Simulation summary

[r2SCAN] intermetallic Li2Pd in I4/mmm, tetragonal: V/N = 14.0 Å³/atom [measured: Li2Pd (P6/mmm): volume 14.09 Å³/atom (diffraction)]
[r2SCAN] hafnium ruthenium nitride (HfRuN) in P3m1, trigonal: V/N = 13.4 Å³/atom
[LDA] Ca2NH (dicalcium nitride hydride) in R-3m, rhombohedral: V/N = 15.0 Å³/atom [measured: Ca2NH (Fd-3m): volume 16.28 Å³/atom (293 K, diffraction)]
[r²SCAN+D4] H4POI in Cm: V/N = 17.1 Å³/atom
[EAM (force field)] omega-phase zirconium: V/N = 23.4 Å³/atom [measured: Zr (Im-3m): volume 23.72 Å³/atom (diffraction)]
[r2SCAN] fcc metallic silver, external pressure of 9 GPa: V/N = 16.1 Å³/atom [measured: Ag (Fm-3m) at ambient pressure: volume 16.87 Å³/atom (diffraction)]
[PBE] RuO2 (ruthenia) in P42/mnm, tetragonal: V/N = 10.6 Å³/atom [measured: volume 10.46 Å³/atom (diffraction)]
[PBE] Cs2Ge2Cl3Br3 in P-4m2, tetragonal, external pressure of 1 GPa: V/N = 31.8 Å³/atom
[r2SCAN] hafnium cobalt osmium boride (HfCo2OsB2) in P6/mmm, hexagonal: V/N = 10.9 Å³/atom
[r2SCAN] intermetallic TbTl8 in I4/mmm, tetragonal: V/N = 28.6 Å³/atom
[AM05] stishovite (silicon(IV) oxide): V/N = 7.9 Å³/atom [measured: volume 7.77 Å³/atom (diffraction)]
[r2SCAN] Hf2N2S in P-3m1: V/N = 14.2 Å³/atom